First-principles data

- sodium (P6₃/mmc): EAM (force field) atomic volume 43.2 Å^3/atom; vs measured: volume 37.81 Å³/atom (5 K, diffraction)
- NaCu₃O₂ (R3̄m): r²SCAN ε_inf 5.43, frequency of the lowest-lying optical mode 75 cm^-1, highest phonon frequency at Γ with the non-analytical term correction 674 cm^-1, vibrational frequency of sodium moving in phase with its own copies 204 cm^-1
- HT-LCO, -0.75% (0001) biaxial strain: PET-OMAD-S (machine-learned potential) softest optical mode frequency at q = 0 (negative if unstable) 253.6 cm^-1, isotropic average of the lattice thermal conductivity tensor at 300 K 30.91 W/(m K), lattice thermal conductivity perpendicular to the c axis at 300 K 42.30 W/(m K), c-axis phonon thermal conductivity κ_ph at T = 300 K 8.132 W/(m K), isotropic average of the lattice thermal conductivity tensor at 300 K in the absence of isotopic disorder 31.58 W/(m K); vs measured: unstrained LiCoO2 (R-3m): thermal conductivity 4 W/(m K) (polycrystal, 280 K, steady-state)
- TiNbCN (Pmm2): MACE-MPA-0 (machine-learned potential) (remark: without LO-TO splitting) highest-frequency Γ mode without LO–TO splitting 531 cm^-1
- LiFeS₂O₈ (C2/m), pressure: 4 GPa: MACE-MPA-0 (machine-learned potential) atomic volume 10.9 Å^3/atom
- ScInN₂ (P4/mmm): PBE softest optical mode frequency at q = 0 (negative if unstable) 147.6 cm^-1
- Föppl-structure lithium peroxide: rev-vdW-DF2 theoretical E_gap 2.04 eV; vs measured: optical gap 3.0 eV (powder, 295 K, UV/Vis diffuse reflectance)
- PbHgF₄ (P4/mmm): r2SCAN+rVV10 crystallographic density D_x 8.70 g/cm^3, cohesive energy per atom 3.35 eV atom⁻¹